Reported measurements

Au (Fm-3m, 4 atoms per cell, diffraction) was studied experimentally, and its volume of the unit cell equals 67.57 Å³.

As measured, KZnF3 (Pm-3m, Z = 1) is found to have a volume of the unit cell of 66.68 Å³.

As measured, YbSiAu (Imm2, 12 atoms per cell, diffraction) is found to have a volume of the unit cell of 233.8 Å³.

As measured, Ba2CrUO6 (cubic ordered perovskite, Fm-3m, Z = 4) is found to have a volume of the unit cell of 571.2 Å³.

PH6C2SN3O4 (Cc, Z = 4, 120 K, diffraction) was studied experimentally, and its volume of the unit cell equals 724.3 Å³.

As measured, Rb2PtBr6 (K2PtCl6 type, cubic, Fm-3m, Z = 4, X-ray powder diffraction) is found to have a volume of the unit cell of 1128 Å³.

LiBeSb (P63mc, 6 atoms per cell, diffraction) was studied experimentally, and its volume of the unit cell equals 100.7 Å³.

As measured, ThZn4 (D13, I4/mmm, Z = 2) is found to have a volume of the unit cell of 189.1 Å³.